First-principles data

When Hf2NbAl (Cmcm) (-2% uniaxial strain along [001]) is calculated with r2SCAN meta-GGA, the unit-cell parameter a is 6.417 Å, the lattice constant b is 9.962 Å, the lattice parameter c is 4.791 Å, the ρ is 10.34 g/cm³, the average nearest-neighbor distance ⟨dNN⟩ is 2.897 Å and the shortest Hf–neighbor distance in the first coordination shell is 2.883 Å. When CdSnGeZnO4 (Pm) is calculated with r2SCAN meta-GGA, the unit-cell parameter a is 4.756 Å, the lattice constant b is 3.172 Å, the lattice parameter c is 7.709 Å, the ρ is 6.187 g/cm³, the average nearest-neighbor distance ⟨dNN⟩ is 2.002 Å and the β (conventional cell) is 91.42 °. We ran HSE06 hybrid DFT on BaSiP2O8 (C2/m) (-2.4% biaxial strain in the (001) plane) and found that its unit-cell parameter a is 7.775 Å, its lattice constant b is 4.835 Å, its lattice parameter c is 7.763 Å, its ρ is 4.058 g/cm³, its average nearest-neighbor distance ⟨dNN⟩ is 1.634 Å and its shortest Ba–neighbor distance in the first coordination shell is 2.735 Å. When Pt3Mn4Cu (I4/mmm) (at 15 GPa) is calculated with GGA-PBEsol, the unit-cell parameter a is 3.653 Å, the lattice parameter c is 14.58 Å, the ρ is 14.82 g/cm³, the average nearest-neighbor distance ⟨dNN⟩ is 2.567 Å and the average distance from the Mn site to its 12 nearest neighbors is 2.581 Å. We ran HSE06 hybrid DFT on CsBr2 (C2/m) and found that its unit-cell parameter a is 9.406 Å, its lattice constant b is 6.860 Å, its lattice parameter c is 8.980 Å, its ρ is 3.356 g/cm³, its average nearest-neighbor distance ⟨dNN⟩ is 2.998 Å and its average distance from Cs to its 8 nearest neighbors is 3.779 Å. When sodium aurate (NaAuO2) (Cmcm) is calculated with r2SCAN meta-GGA, the unit-cell parameter a is 3.523 Å, the lattice constant b is 11.23 Å, the lattice parameter c is 5.893 Å, the ρ is 7.179 g/cm³ and the average nearest-neighbor distance ⟨dNN⟩ is 2.097 Å. Experimentally, PtGe (Pnma) has a = 5.732, b = 3.701, c = 6.088 Å (diffraction, on the paper's own axes). We ran r2SCAN meta-GGA on MnP-type PtGe (Pnma) and found that its unit-cell parameter a is 5.777 Å, its lattice constant b is 3.717 Å, its lattice parameter c is 6.114 Å, its ρ is 13.54 g/cm³, its average nearest-neighbor distance ⟨dNN⟩ is 2.482 Å and its shortest Pt–neighbor distance in the first coordination shell is 2.482 Å. Experimentally, NiSi (Pmmn) has a = 3.027 Å (powder XRD, on the paper's own axes). Experimentally, NiSi (B31 (MnP type), Pnma) has a density of 5.86 g/cm³. We ran r2SCAN meta-GGA on nickel monosilicide (NiSi) (Pmmn) and found that its unit-cell parameter a is 2.969 Å, its lattice constant b is 3.265 Å, its lattice parameter c is 4.668 Å, its ρ is 6.367 g/cm³ and its average nearest-neighbor distance ⟨dNN⟩ is 2.333 Å.